Computed values

CaHgI2 in R-3m / HSEsol / theoretical Eg^dir: 4.323 eV
KAuCdS2 in P2/c, #13, +1% uniaxial deformation along [100], cell otherwise fixed / HSE / theoretical Eg^dir: 3.451 eV / directionally averaged hole effective mass (harmonic mean): 0.929 mₑ / elastic strain energy: 0.123 meV per atom / uniaxial stress (+ tensile, − compressive): 0.317 GPa
LiSeO4 in P-1, #2 / HSE / theoretical Eg^dir: 5.133 eV
HfZrGe2O8 in Cmmm / HSE / theoretical Eg^dir: 3.216 eV
InTe in R3m, #160, under biaxial strain of -1.5% in the (0001) plane / HSE06+D3(BJ) / theoretical Eg^dir: 1.303 eV / elastic strain energy: 3.349 meV per atom / average in-plane normal stress (+ tensile, − compressive): -1.085 GPa; vs measured: unstrained InTe (I4/mcm): band gap = 0.22 eV (polycrystal, optical absorption)
CaSnO3 in P4/mbm, #127 / r²SCAN / theoretical Eg^dir: 3.184 eV
Ga2Al3P3As2 in R3m, -1% biaxial strain in the (0001) plane / HSEsol / theoretical Eg^dir: 2.271 eV
C2H7NS in Cc / evGW0@r²SCAN / theoretical Eg^dir: 6.412 eV
MgSeO4 in I-4, #82 / HSE / theoretical Eg^dir: 6.274 eV
Y2O2Se in P-3m1, #164, uniaxial strain ∥ [11-20]: -1% / HSE / theoretical Eg^dir: 3.379 eV
ordered AlP0.2As0.8 in R3m, #160, at the lattice parameters of Ga5PAs4 / HISS / theoretical Eg^dir: 3.351 eV
orthorhombic inverse perovskite Ca3SiO in Pnma, #62, under biaxial strain of +0.5% in the (010) plane / HSE / theoretical Eg^dir: 0.631 eV / elastic strain energy: 0.078 meV per atom / average in-plane normal stress (+ tensile, − compressive): 0.739 GPa; vs measured: unstrained Ca3SiO (Pnma): band gap = 0.87 eV (powder, diffuse reflectance)